* Ag₅Mg₄Y in P4/mmm: r2SCAN E_hull 25 meV per atom, cohesive energy 2.75 eV/atom, N(EF) 0.36 per eV per atom, Sommerfeld constant without mass enhancement 8.5 mJ/(mol K²), density 6.27 g/cm³
* SrZn3 in Pnma: r2SCAN E_hull 29 meV per atom, cohesive energy 1.78 eV/atom, N(EF) 0.49 per eV per atom, Sommerfeld constant without mass enhancement 4.64 mJ/(mol K²), density 5.39 g/cm³
* Eu(OH)2Br in P21/m: r2SCAN+rVV10 E_hull 0.0 meV per atom, cohesive energy 4.33 eV/atom, N(EF) 0.28 per eV per atom, Sommerfeld constant without mass enhancement 4.02 mJ/(mol K²), density 5.72 g/cm³
* Li2Ca2Si2O7 in P6122: r2SCAN constant-volume heat capacity at 50 K 23 J/(mol K), constant-volume heat capacity at 100 K 79 J/(mol K), constant-volume heat capacity at 200 K 169 J/(mol K), constant-volume heat capacity at 298 K 222 J/(mol K), constant-volume heat capacity at 600 K 289 J/(mol K), constant-volume heat capacity at 1000 K 309 J/(mol K)
* MnTiF₆·6H₂O in R-3: r2SCAN+U+rVV10 vibrational entropy at 50 K 57 J/(mol K), vibrational entropy at 100 K 148 J/(mol K), vibrational entropy at 200 K 315 J/(mol K), vibrational entropy at 298 K 455 J/(mol K), vibrational entropy at 600 K 762 J/(mol K), vibrational entropy at 1000 K 1019 J/(mol K)
* PtAlO4 in I41md: r2SCAN E_hull 13 meV per atom, cohesive energy 5.12 eV/atom, N(EF) 0.13 per eV per atom, Sommerfeld constant without mass enhancement 1.80 mJ/(mol K²), density 8.03 g/cm³, DFT+SOC formation energy -1.699 eV/atom
* Sr2CuO3 in Immm, +2% uniaxial strain along [001]: PBEsol+DMFT (remark: doubtful: the run may have ended in a false, metastable or unconverged electronic or spin state) Sommerfeld constant 3.060 mJ/(mol K²)
* CFeLa₂ in Immm: r2SCAN+rVV10 E_hull 24 meV per atom, cohesive energy 5.41 eV/atom, N(EF) 0.56 per eV per atom, Sommerfeld constant without mass enhancement 5.28 mJ/(mol K²), density 5.65 g/cm³
* Hg4Te3S in P-4m2: r2SCAN+rVV10 E_hull 30 meV per atom, cohesive energy 1.85 eV/atom, N(EF) 0.006 per eV per atom, Sommerfeld constant without mass enhancement 0.104 mJ/(mol K²), density 7.82 g/cm³, DFT+SOC formation energy -0.167 eV/atom
* O₂Ti in P4₂/mnm: a learned potential, harmonic, on a structure that the potential relaxed and DFT didn't first phononic band gap edge ratio from a machine-learned interatomic potential (upper/lower, 1 when there is no gap) 1.12, MLIP zero-point energy E_ZPE 71.3 meV per atom, S_vib (298 K, MLIP) 54.9 J/(mol K); vs experimental value: standard entropy = 50.61 J/(mol K) (298.15 K, evaluated compilation)
* CoO₂ in Pbcn: r2SCAN+U E_hull 140 meV per atom, N(EF) 0.11 per eV per atom, Sommerfeld constant without mass enhancement 0.81 mJ/(mol K²), density 5.98 g/cm³
* Ga₄IrRh in I4₁/amd: r2SCAN E_hull 92 meV per atom, cohesive energy 4.44 eV/atom, N(EF) 0.46 per eV per atom, Sommerfeld constant without mass enhancement 6.54 mJ/(mol K²), density 9.47 g/cm³, DFT+SOC formation energy -0.448 eV/atom